Simulation summary

Experiment gives KNO3 (R3m) at ambient pressure a volume of 15.53 Å³/atom (298 K, diffraction). At the DFT-PBEsol level, nitrate of potash-III (at 16 GPa) shows a volume per atom of 10 Å³/atom.
At the DFT-r2SCAN level, ordered In0.5Al0.5P (space group P-4m2, No. 115) shows a harmonic mean of the directional hole effective masses of 0.277 m_e.
According to r²SCAN+rVV10, PdNi2Br6 (space group P2/m, No. 10) has a density ρ of 5.23 g cm⁻³, an energy above the lowest-energy combination of other phases of 21 meV atom⁻¹ and a cohesive energy (E_coh) of 3.15 eV/atom.
According to DFT-r2SCAN, Ga6Ir6Y5 (space group Im-3m, No. 229) (non-spin-polarized) has a density ρ of 10.47 g cm⁻³, a cohesive energy (E_coh) of 5.46 eV/atom and a Fermi-level density of states of 0.73 per eV per atom.
At the MACE-MPA-0 (machine-learned potential) level, WGeC2 (space group R3m) shows a volume per atom of 12 Å³/atom.
According to PET-OMat-S (machine-learned potential), cubic diamond (carbon) (under biaxial strain of +1.6% in the (001) plane, other dimensions fixed) has a ΔE vs. the undeformed cell of 9.798 meV atom⁻¹ and a mean in-plane stress (negative in compression) of 16.88 GPa.
At the r²SCAN+D4 level, tungsten(IV) telluride (WTe2) (space group P21/m, No. 11) shows a volume per atom of 27 Å³/atom.
At the DFT (LDA) level, ordered SnSe0.5Te1.5 (space group P3m1, No. 156) (at the lattice parameters of Mo2SeTe3) shows a calculated band gap of 0.0 eV.
According to DFT-r2SCAN, TaAcO4 (space group Cmc21, No. 36) has a high-frequency dielectric constant of 4.53, a lowest optical phonon frequency at Γ of 36 cm-1, a highest zone-centre phonon wavenumber with the longitudinal-optical (LO) correction of 824 cm-1 and a mean infrared-active phonon frequency of 84 cm-1.
At the r²SCAN+rVV10, for the best-conducting or the mean polarisation level, InSb2Te (space group R-3m) shows a lowest plasmon energy (best-conducting or mean polarization) of 5.23 eV.
According to r²SCAN+rVV10, La2I3 (space group P-3m1, No. 164) (remark: the magnetic order is undecided) has a maximum atomic magnetic moment μ_max of 0.14 μ_B, a saturation magnetisation μ_0M_s of 0.00 T, an abs(P(EF)) of 0.0 % and a FM stabilisation energy against the most favourable competing order of -1.3 meV per magnetic atom.
At the DFT-r2SCAN level, IrNdGe3H (space group Cm, No. 8) shows a density ρ of 8.94 g cm⁻³ and a Fermi-level density of states of 0.221 per eV per atom.
At the r²SCAN+rVV10 level, K2Te7 (space group R-3) shows a density ρ of 5.13 g cm⁻³, an energy above the lowest-energy combination of other phases of 30 meV atom⁻¹ and a cohesive energy (E_coh) of 2.60 eV/atom.
According to DFT-r2SCAN, Fe2Ni3LiO8 (space group Cm, No. 8) has an E_f of -1.4 eV/atom.
At the DFT-r2SCAN level, ZnLi2Ge3 (space group Pna21, No. 33) shows a plasmonic quality factor −ε1/ε2 at 250 nm of 0.86, a reflectance at 250 nm of 64 %, a light transmittance τv of a layer of thickness 10 nm under daylight illumination of 13 % and a 250 nm reflectivity contrast between light polarizations of 7 points.
According to PET-OMAD-S (machine-learned potential), B2 CuPd has a G_VRH of 47.60 GPa, an E_VRH of 130.5 GPa, a second-order elastic constant C11 of 184.9 GPa, a second-order elastic constant C12 of 159.4 GPa, a second-order elastic constant C44 of 105.3 GPa and an isotropic Poisson ratio (VRH) of 0.370.
At the DFT-HSE06 level, lithium zinc antimonide (LiZnSb) (space group F-43m, No. 216) shows a calculated band gap of 1.4 eV.
According to DFT-r2SCAN, TaNaAs2 (space group R-3m, No. 166) has an E_f of -0.5 eV/atom.
At the HSE06 with spin-orbit coupling level, WSeBr4 (space group I4, No. 79) shows a proportion of conduction band edge spin polarization along one axis, HSE06 hybrid functional of 50 %, a spin splitting at the bottom of the conduction band with the HSE06 hybrid functional of 76 meV, a HSE06 band-gap energy (SOC included) of 1.98 eV, a single-axis spin fraction at the valence band edge in HSE06 of 77 %, a VB-edge spin splitting Δv from HSE06 of 66 meV and a linear spin-splitting coefficient at the conduction band minimum (HSE06) of 0.35 eV Å.
According to DFT-r2SCAN, CuHf2N2 (space group I4/mmm) (no spin) has a volume per atom of 12 Å³/atom.
According to r²SCAN+rVV10, LaTeCl (space group P4/nmm, No. 129) has a density ρ of 5.89 g cm⁻³, an energy above the lowest-energy combination of other phases of -24 meV atom⁻¹ and a cohesive energy (E_coh) of 5.05 eV/atom.
In the lab, Ca3NGe (Pm-3m) shows a volume of 21.53 Å³/atom (diffraction). At the DFT-PBEsol level, antiperovskite Ca3NGe shows a volume per atom of 22 Å³/atom.
Measurements on CuInS2 (I-42d) find a band gap of 1.57 eV. At the DFT-HSE06 level, roquesite (copper indium disulfide) shows a calculated lowest direct bandgap of 1.20 eV.
At the r²SCAN+rVV10 level, CsTlO (space group F-43m) shows a net spin moment of 0.0 μB/atom.